First-principles data

compound; symmetry; theory; lattice vibrational entropy at 50 K [J/(mol K)]; lattice vibrational entropy at 100 K [J/(mol K)]; lattice vibrational entropy at 200 K [J/(mol K)]; lattice vibrational entropy at 298 K [J/(mol K)]; lattice vibrational entropy at 600 K [J/(mol K)]; lattice vibrational entropy at 1000 K [J/(mol K)]; measured
Cu₂ZnGeSe₂S₂; Pmn2₁; r2SCAN; 31.2; 92.8; 194.4; 265.6; 399.2; 500.0; -
Bi₈Te₉ (bismuth telluride); R-3m; r²SCAN+rVV10; 197; 427; 702; 869; 1163; 1379; standard entropy = 896.9 J/(mol K) (powder, 298 K, EMF of concentration cells)
scheelite-type CaZnF₄; -; r2SCAN; 12.6; 43.8; 105.6; 153.6; 250.2; 324.6; -
LiCoF4; P21/c; r²SCAN+U; 6.0; 28.8; 82.8; 127.8; 222.0; 295.8; -
Dy-Cr-Ga compound Dy₄CrGa₁₂; Im-3m; r2SCAN; 76; 245; 493; 653; 944; 1158; -
MgCrN₂ (magnesium chromium nitride); P6₃/mmc; r2SCAN; 0.4; 4.0; 22.4; 44.4; 99.6; 147.2; -
Sc₂CrIr₅B₂ (scandium chromium iridium boride); P4/mbm; r2SCAN; 23; 84; 196; 278; 439; 563; -
layered perovskite rubidium tetrafluoromanganate(II) (Rb2MnF4); -; r²SCAN+U; 28.7; 85.4; 175.7; 238.0; 354.9; 443.1; -
Li₂Si₂O₅ (lithium disilicate); Pbcn; r2SCAN; 4.5; 22.5; 71.1; 120.6; 239.4; 342.9; Li2Si2O5 (orthorhombic, Ccc2): standard entropy = 126 J/(mol K) (298 K)
SrTiIrO₆ (strontium titanium iridium oxide); P312; r2SCAN; 18.9; 55.8; 127.8; 189.9; 324.0; 433.8; -
Tl2TcF6; P-3m1; r2SCAN; 70.2; 144.9; 251.1; 325.8; 470.7; 583.2; -
Ba₂La₂Mn₄O₁₁ (barium lanthanum manganese oxide); Cmmm; r²SCAN+U; 28; 110; 285; 429; 726; 960; -